- cubic Be4 O7 Te1 [F-43m, No. 216]: r²SCAN refractive index 1.77
- hexagonal Ge3 La1 Ti1 [P63/mmc, No. 194], (10-11)-oriented surface, terminated by 2 Ge over Ti: r²SCAN work function 4.57 eV
- Sr2Zn2O2TeSe [P3m1], holes: r2SCAN with spin–orbit coupling Seebeck coefficient at 900 K (doping 1e+18 per cm³) 526 μV/K, Seebeck coefficient at 900 K (doping 1e+19 per cm³) 328 μV/K, Seebeck coefficient at 900 K (doping 1e+20 per cm³) 139 μV/K
- orthorhombic YCrO3: r2SCAN with independent particles and HSE06's gap, at 589 nm birefringence at 589 nm, if that lies below the direct gap 0.038, refractive index at 589 nm, if that lies below the direct gap 2.13
- monoclinic F2 O1 Te1 [P21, No. 4]: r2SCAN+rVV10 volume 14.6 Å³/atom [measured: volume = 15.07 Å³/atom (diffraction)]
- rhombohedral Ca1 Cu6 Ga12 [R-3m, No. 166]: r²SCAN quadrupole coupling size (Cu) 1.38 MHz, highest NQR line (Cu) 0.692 MHz
- orthorhombic Mn1 O6 Pt3 [Cmmm, No. 65], at 600 K: r2SCAN+U median free path (heat carriers) 61 nm, median speed (heat carriers) 2.9 km/s, median lifetime (heat carriers) 16 ps
- amorphous Ti62Ta38 oxide: r2SCAN with HSE06's shift (remark: a learned potential made the glass) calculated Tauc gap 4.071 eV, refractive index at 633 nm 2.319
- monoclinic Cl6 Cu2 K2 Mn1 [C2/m, No. 12]: r2SCAN+U+rVV10 energy above hull 50 meV/atom, density 2.95 g/cm³
- CuGeO3 [R-3]: Boltzmann equation in r2SCAN+U (remark: without scattering by spins) ratio of the best direction's lattice thermal conductivity to the worst's at 300 K by the Boltzmann equation in r2SCAN+U 1.25, lattice thermal conductivity in r2SCAN+U at 300 K in the worst direction 3.04 W/(m K), mean lattice thermal conductivity at 300 K by the Boltzmann equation in r2SCAN+U 3.30 W/(m K)
- L12 ScPd3: r²SCAN interband ε2 (3 eV) 11, interband ε2 (5 eV) 7.2
- film of NdZn(110) (Pm-3m) on AgScSe2(10-12) (P-3m1): r2SCAN+rVV10 shortest distance across 2.60 Å, interface dipole -0.80 eV
- tetragonal Ni1 Ru3 Y4 [I4/mmm, No. 139], (100)-oriented surface, 11.9 Å film: r²SCAN work function 3.59 eV
- WO3 [Pbcm]: r2SCAN with spin–orbit coupling undoped conductivity over relaxation time (a, 900 K) 0.00012 ×10¹⁸ per Ω m s, undoped conductivity over relaxation time (b, 900 K) 0.00095 ×10¹⁸ per Ω m s, undoped conductivity over relaxation time (c, 900 K) 0.0014 ×10¹⁸ per Ω m s
- hexagonal Ag1 Nb1 Se2 [P63/mmc, No. 194]: r²SCAN bulk modulus 80 GPa
- tetragonal ordered Hf0.5Zr0.5RuSb [P-4m2, No. 115]: LAK formation energy -0.61 eV/atom
- PtGe/GaN(10-10) metal-semiconductor junction: r²SCAN interface energy 1.47 J/m²
- orthorhombic B3 Mo3 Rh1 [Cmcm, No. 63]: r²SCAN electrons per atom (filled shells, Mo 4d) 5.1, band centre from the Fermi level (filled shells, Mo 4d) -3.37 eV, electrons per atom (filled shells, Rh 4d) 8.1, band centre from the Fermi level (filled shells, Rh 4d) -3.80 eV, electrons per atom (filled shells, B 2p) 2.5, band centre from the Fermi level (filled shells, B 2p) -4.96 eV
- CoPt3Te8 [C2/m]: r2SCAN+rVV10 shear modulus 35.3 GPa, Young's modulus 87.0 GPa, Poisson ratio 0.23, density 9.43 g/cm³, hydrostatic bulk modulus 42.6 GPa, universal anisotropy index 2.5
- tetragonal Ag2 Hg1 I4 [P-42m, No. 111]: r2SCAN+rVV10 mean Bader basin volume (Ag) 25.3 Å³, mean Bader basin volume (Hg) 28.2 Å³, mean Bader basin volume (I) 44.4 Å³
- monoclinic Br1 Cl1 Cu1 [Cm, No. 8]: r2SCAN+rVV10 electron effective mass 5.50 m_e
- monoclinic Nb1 Pd2 Se5 Y1 [C2/m, No. 12]: r2SCAN+rVV10 magnetic moment 0.00 μB/atom
- tetragonal Au1 Co1 Pd6 [P4/mmm, No. 123]: r²SCAN calculated band gap with spin-orbit coupling 0.00 eV
- tetragonal Ga2 Ir1 Sc3 [P4/mmm, No. 123], (100)-oriented surface, terminated by IrGa2 over 3 Sc: r²SCAN work function 4.38 eV
- cubic In1 Ru2 Sc1 [Fm-3m, No. 225]: r²SCAN reflectance (450 nm) 40 %, reflectance (550 nm) 43 %, reflectance (633 nm) 37 %, reflectance (650 nm) 34 %
- orthorhombic Ac1 Al5 Ir2 [Immm, No. 71]: r2SCAN+rVV10 volume 19.0 Å³/atom
- Ba2GeTe2Se2 [P21/m], gap: G0W0, wavelength: 480, thickness: 500: an independent-particle absorption spectrum (r2SCAN, shifted to G0W0's gap) calculated height of the onset of absorption above the band gap 0.46 eV, refractive index at 480 nm 2.85, birefringence at 480 nm 0.447
- monoclinic CsV3[BP2O8(OH)2]2·2H2O [C2/m, No. 12]: r2SCAN+U density 3.14 g/cm³ [measured: CsV3(H2O)2(B2P4O16(OH)4) (phase not stated): density = 3.161 g/cm³ (monoclinic, X-ray density)]
- tetragonal Ga4 La2 Mn1 Pt3 [P-4m2, No. 115]: r²SCAN largest spin moment within a sphere 3.87 μB
- orthorhombic Bi1 F5 N2 [Immm, No. 71]: PBEsol+D3 (remark: doubtful: it relaxed to a cell whose proportions differ from the given one's by over 8%; without LO-TO splitting) highest zone-center phonon 2311 cm-1
- beta-Si3N4, nitrogen–silicon divacancy: PBE0 transition level above valence band (+2/+1) 0.76 eV, transition level above valence band (+1/0) 1.37 eV, transition level above valence band (0/-1) 1.70 eV, transition level above valence band (-1/-3) 2.79 eV
- tetragonal Ba1 K1 O4 Os1 [I4mm, No. 107]: r²SCAN energy above hull 3 meV/atom, cohesive energy 5.13 eV/atom, density 6.93 g/cm³, formation energy with spin-orbit coupling -1.938 eV/atom